First-principles data

Mg2HgCdS4 in I-42m by r2SCAN => root-mean-square displacement of Mg along one axis at 0 K 0.060 Å, root-mean-square displacement of Hg along one axis at 0 K 0.045 Å, root-mean-square displacement of Cd along one axis at 0 K 0.046 Å, root-mean-square displacement of S along one axis at 0 K 0.054 Å
Ti₈ON₇ in Fm3̄m, #225 by r2SCAN+DMFT at 600 K => share of the density of states projected onto magnetic ions at the poorer gap edge in dynamical mean-field theory (0 if there is no gap or a wide band sets it) 0.00 %
MgZrPtAg in F4̄3m, #216 by r2SCAN => electronic DOS in a window of about ±0.2 eV centered on the Fermi energy 0.642 states/eV per atom, average electron speed at the Fermi level 4.512 10⁵ m/s, G_Hill 37.24 GPa, VRH Young's modulus 102.1 GPa, C11 164.4 GPa, C12 115.1 GPa
manganese sulphate in Cmcm, #63, (110)-oriented surface, outermost layer a half-occupied layer of Mn, subsurface O by r2SCAN+U => outward shift δz of outer Mn atoms with respect to mid-slab -1.03 Å
BaCdAsF in P4/nmm, #129, holes by HSE06+SOC => 300 K Seebeck coefficient when doped to 1e+18 carriers per cubic centimeter 486 uV/K, 300 K Seebeck coefficient when doped to 1e+19 carriers per cubic centimeter 290 uV/K, 300 K Seebeck coefficient when doped to 1e+20 carriers per cubic centimeter 120 uV/K, 300 K Seebeck coefficient when doped to 1e+21 carriers per cubic centimeter 45 uV/K
TlV₃O₆(SeO₃)₂ in P6₃, #173, at 600 K by r2SCAN+rVV10 => κL along a in a single 100 nm grain 1.1 W/mK, κL along b in a single 100 nm grain 1.1 W/mK, κL along c in a single 100 nm grain 0.49 W/mK
Ga₆Te₄SeS in Cm, #8, two-dimensional crystal, 1 layer by r2SCAN+D3(BJ) => directionally averaged hole effective mass (harmonic mean) 0.527 m0
ThAuSi in P6̄m2, #187 by r2SCAN => λ_dip (reflectance) 670 nm, dip reflectivity R_dip 42 %
Tl₂CuSnBr₅ in Cmc2₁, #36 by r2SCAN+rVV10 => energy above the ground-state hull 29 meV per atom, atomisation energy per atom 2.97 eV/atom, calculated density 6.08 g/cc, formation enthalpy with spin-orbit coupling -0.733 eV/atom
BiCoMn₂O₆ in Pc, #7 by r2SCAN+U+rVV10 => formation energy -1.6 eV/atom
Mg₆AuZn₅ in P2/m, #10 by r2SCAN => Au 5d projected DOS at the Fermi level (states/eV per Au atom) 0.042, Zn 3d projected DOS at the Fermi level (states/eV per Zn atom) 0.004
wurtzite ZnO in P63mc by r2SCAN+rVV10 => average volume per atom 12 Å3/atom [observed: volume 11.90 Å³/atom (293 K, diffraction)]
Mg₂Te₃O₈ in C2/c, #15, at 600 K by r2SCAN => κL along a in a single 100 nm grain 1.8 W/mK, κL along b in a single 100 nm grain 1.3 W/mK, κL along c in a single 100 nm grain 1.9 W/mK
In4GaBAs6 in C222 by r2SCAN (remark: doubtful: the gap is so narrow that the bands may be crossed or inverted) => calculated lowest direct band-gap energy E_dir 0.106 eV
MgAg₂SiS₄ in Pmn2₁, #31 by r2SCAN => vt (polycrystal) 2.118 km/s, Debye temperature from elastic constants 255.1 K
18H-silicon carbide by r2SCAN => G 202 GPa, elastic modulus 468 GPa, Poisson's ratio 0.16, calculated density 3.22 g/cc, hydrostatic bulk modulus 228 GPa, A^U 0.12 [observed: SiC (phase not stated): Young's modulus 420 GPa (297 K, CVD), Poisson's ratio 0.17 (single crystal); SiC (phase not stated, 6-layer polytype): density 3.22 g/cm³ (ceramic, hot-pressed armor grade SiC-N, mixed 6H, 15R, 3C polytypes); SiC (α, P63mc): shear modulus 197 GPa; SiC (β (cubic), F-43m): bulk modulus 224 GPa]
Ta₂Ni₄Al₃Ge₃ in I4/mmm, #139 by MS-B86bl => formation energy -0.3 eV/atom
TbCrTeO6 in P-31c, at 600 K by r2SCAN+U => lattice contribution to the thermal conductivity 5.4 W/mK, isotopically pure lattice thermal conductivity 5.4 W/mK, lattice thermal conductivity including grain-boundary scattering (100 nm grains) 4.1 W/mK, lattice thermal diffusivity (D_lat) 1.8 mm²/s, CV/V 3.06 MJ/(m³ K), heat-capacity-weighted anharmonic linewidth (% of frequency) 1.8
SrLaAg3 in Cmcm by r2SCAN => resistivity × MFP, worst axis 38.8 ×10⁻¹⁶ Ω m², charge-current spin polarization Pj -2 %
ErSc(BO₃)₂ in R3̄, #148 by r2SCAN => G 75 GPa, elastic modulus 195 GPa
GeB₄Se₄ in I4̄, #82 by r2SCAN+rVV10 => average volume per atom 16 Å3/atom
hexagonal Sb₂Te, holes by r2SCAN+SOC (remark: The undoped crystal's own electrons and holes change the coefficient by 10 μV/K or more up to 10¹⁹ per cm³ at 300 K, up to 10²⁰ at 600 K and up to 10²⁰ at 900 K, and the second set's often at heavier doping and lower temperature too. Those values, of which some even have their sign reversed, hang on the gap, and on giving electrons and holes the same relaxation time. r2SCAN usually makes a gap too narrow) => maximum PF/τ at 300 K with a Seebeck coefficient of at least 100 μV/K in magnitude 13 ×10¹⁰ W/(m K² s), maximum PF/τ at 600 K with a Seebeck coefficient of at least 100 μV/K in magnitude 24 ×10¹⁰ W/(m K² s)
C12A7 electride in I4̄3d, #220 by r2SCAN => Ca 3d projected DOS at the Fermi level (states/eV per Ca atom) 0.066, Al 3p projected DOS at the Fermi level (states/eV per Al atom) 0.038, O 2p projected DOS at the Fermi level (states/eV per O atom) 0.015
Hf4ReZn3 in Pmmm, (100) surface by PBEsol => γ_surf 2.1 J m⁻²
ordered Zr₀.₂₅Ti₀.₇₅N in Pm3̄m, #221, at 300 K by r2SCAN => median mean free path of heat carriers 130 nm, median vg of heat-carrying phonons 4.9 km/s, thermal-conductivity-weighted median phonon lifetime 26 ps
Ca₂Ag₃Al₅ in Ibam, #72 by r2SCAN => electronic DOS at the Fermi energy 0.41 per eV per atom
Cu₄Si in I4/m, #87, -0.5% uniaxial strain along [110] by HSE06 => calculated VBM–CBM gap 0.0 eV
ordered ZnTe₀.₂₅Se₀.₇₅ in P4̄3m, #215 by r2SCAN+rVV10 => average linear CTE at 100 K 4.1 ×10⁻⁶ K⁻¹, average linear CTE at 200 K 7.0 ×10⁻⁶ K⁻¹, average linear CTE at 300 K 7.8 ×10⁻⁶ K⁻¹, average linear CTE at 400 K 8.1 ×10⁻⁶ K⁻¹, average linear CTE at 500 K 8.2 ×10⁻⁶ K⁻¹, average linear CTE at 700 K 8.3 ×10⁻⁶ K⁻¹
Li₄IrAuIn₂ in P6̄m2, #187 by r2SCAN => average volume per atom 18 Å3/atom
β-Al₁.₂₅In₀.₂₅Ga₀.₅O₃/β-AlIn₀.₂₅Ga₀.₇₅O₃ heterojunction, coherently strained to (2̄01)-oriented β-AlIn₀.₂₅Ga₀.₇₅O₃ by a dielectric-dependent hybrid+SOC => ΔEc (β-AlIn₀.₂₅Ga₀.₇₅O₃ relative to β-Al₁.₂₅In₀.₂₅Ga₀.₅O₃) -0.133 eV, calculated Eg(β-Al₁.₂₅In₀.₂₅Ga₀.₅O₃) 5.983 eV, calculated Eg(β-AlIn₀.₂₅Ga₀.₇₅O₃) 5.769 eV
β′-molybdic oxide, zinc incorporated on the molybdenum sublattice (site 2 of 2), 1 in 8 by r2SCAN => net magnetic moment of the simulation cell (spin only) 4 μB, largest local magnetic moment (spin contribution) 1.508 μB
C2H3MnN9O in P21/c by r2SCAN+rVV10 => electron effective mass me* at 7° from a 5.2 m0, electron effective mass me* along the b direction 8.6 m0, effective electron mass at 7° to the ab-plane normal 15 m0